Mg2SiO4 (Pnma): theory against experiment

Heat capacity at 300 K: calculated: a learned potential, quasi-harmonic to first order, at constant pressure, without any electrons' part, on a structure that the potential relaxed and DFT didn't 117.6 J/(K mol Mg2SiO4) | expt.: 119.1 J/(mol K) (heat capacity, forsterite, 300 K); 118.49 J/(mol K) (heat capacity, forsterite, 298 K); 118 J/(mol K) (heat capacity, forsterite, 298 K); 118.5 J/(mol K) (heat capacity, 298.15 K, evaluated table of thermochemical data)
Lattice thermal conductivity at 300 K: calculated: Boltzmann equation in PET-MAD, on a structure that the potential relaxed and DFT didn't, by the Boltzmann equation in a learned potential 9.91 W/(m K) | expt.: 5.573 W/(m K) (thermal conductivity, forsterite); 3.3 W/(m K) (thermal conductivity, forsterite, ceramic)
Thermal expansion at 300 K: calculated: a learned potential, quasi-harmonic to first order, on a structure that the potential relaxed and DFT didn't 8.9 10⁻⁶/K | expt.: 10 10⁻⁶/K (forsterite, ceramic, 298 to 473 K); 9.8 10⁻⁶/K (forsterite, ceramic)
Grüneisen parameter at 300 K: calculated: a learned potential, quasi-harmonic to first order, on a structure that the potential relaxed and DFT didn't 1.267 | expt.: 1.15 (forsterite)